## BeZn3Se4 (P-43m, No. 215)
r2SCAN results
volume per atom: 21 Å3/atom

## Ti2NiOs (Fm-3m, No. 225)
r2SCAN results
volume per atom: 14 Å3/atom

## Li2Ti3O6 (P-1, No. 2)
r2SCAN results
volume per atom: 10 Å3/atom

## CHN2Cl2 (P-1)
r2SCAN+D4 results
volume per atom: 16 Å3/atom

## MnTe (Cm, No. 8)
r2SCAN results
volume per atom: 29 Å3/atom
experiment: MnTe (P63/mmc): volume = 25.70 Å³/atom (300 K, diffraction)

## Ag2GeS3 (Cmc21, No. 36)
HSE06 results
volume per atom: 23 Å3/atom
experiment: volume = 22.06 Å³/atom (diffraction)

## ZnGeN2 (R-3m, No. 166), -2.4% isotropic strain within the (0001) plane
PET-OMat-S (machine-learned potential) results
volume per atom: 9 Å3/atom
experiment: unstrained ZnGeN2 (Pna21): volume = 11.40 Å³/atom (diffraction)

## orthorhombic SiS2
r2SCAN results
volume per atom: 27 Å3/atom
experiment: volume = 24.65 Å³/atom (diffraction)

## PbSe (Cmcm, No. 63), at a pressure of 4 GPa
rev-vdW-DF2 results
volume per atom: 26 Å3/atom
experiment: PbSe (Fm-3m) at ambient pressure: volume = 28.71 Å³/atom (diffraction)

## Cd(OH)Br (P63mc, No. 186)
r2SCAN results
volume per atom: 16 Å3/atom

## Sc3Zr3CuPb2 (P-62m)
PBE results
volume per atom: 23 Å3/atom

## Ag2Sr8Se9 (R-3m)
PBE results
volume per atom: 30 Å3/atom

## half-Heusler LiMgN
PET-OMat-S (machine-learned potential) results
volume per atom: 10 Å3/atom

## Na2Ti2Sb2O (I4/mmm, No. 139)
r2SCAN+rVV10 results
volume per atom: 20 Å3/atom
experiment: volume = 20.40 Å³/atom (diffraction)

## Ni2Te (R-3m, No. 166)
r2SCAN+rVV10 results
volume per atom: 17 Å3/atom

## CaF2 (Pmc21, No. 26)
SevenNet-l3i5+D3(BJ) (machine-learned potential) results
volume per atom: 14 Å3/atom
experiment: CaF2 (Fm-3m): volume = 13.59 Å³/atom (diffraction)

## rock-salt TlI
r2SCAN+rVV10 results
volume per atom: 42 Å3/atom
experiment: TlI (Pm-3m): volume = 36.99 Å³/atom (diffraction)

## ordered InSb0.5P0.5 (P-4m2, No. 115)
LDA results
volume per atom: 29 Å3/atom

## Sc2RuGa (Fm-3m, No. 225)
PBE results
volume per atom: 18 Å3/atom

## BaZnF4 (Cmc21, No. 36)
r2SCAN results
volume per atom: 15 Å3/atom
experiment: volume = 14.79 Å³/atom (50 K, diffraction)

## Y2AlSi2 (Immm)
PBE results
volume per atom: 20 Å3/atom
experiment: volume = 20.17 Å³/atom (diffraction)

## spinel MnFe2O4 (Fd-3m, No. 227)
r2SCAN+rVV10 results
volume per atom: 11 Å3/atom
experiment: volume = 10.96 Å³/atom (diffraction)

## K2MgCl4 (I4/mmm, No. 139)
r2SCAN results
volume per atom: 27 Å3/atom

## Ba2RuTaO6 (Fm-3m, No. 225)
PBEsol results
volume per atom: 13 Å3/atom

## BaLa4Cu5O13 (P4/m, No. 83)
r2SCAN results
volume per atom: 12 Å3/atom

## Nowotny–Juza LiZnAs
PBEsol results
volume per atom: 17 Å3/atom

## cristobalite-like BPO4, +1% isotropic strain within the (110) plane
r2SCAN results
volume per atom: 11 Å3/atom
experiment: unstrained BPO4 (I-4): volume = 10.38 Å³/atom (diffraction)

## TiRuRhAl (P4mm, No. 99)
PET-OMat-S (machine-learned potential) results
volume per atom: 14 Å3/atom

## TlBaLaBr6 (P-6, No. 174)
r2SCAN+rVV10 results
volume per atom: 31 Å3/atom

## RbGeI3 (Pna21, No. 33)
r2SCAN+rVV10 results
volume per atom: 41 Å3/atom
experiment: RbGeI3 (Pm-3m): volume = 43.07 Å³/atom (diffraction)

## Cs4(N3)3Br (Im-3, No. 204)
PBEsol results
volume per atom: 23 Å3/atom

## Pd3CdH (Pm-3m, No. 221)
r2SCAN results
volume per atom: 13 Å3/atom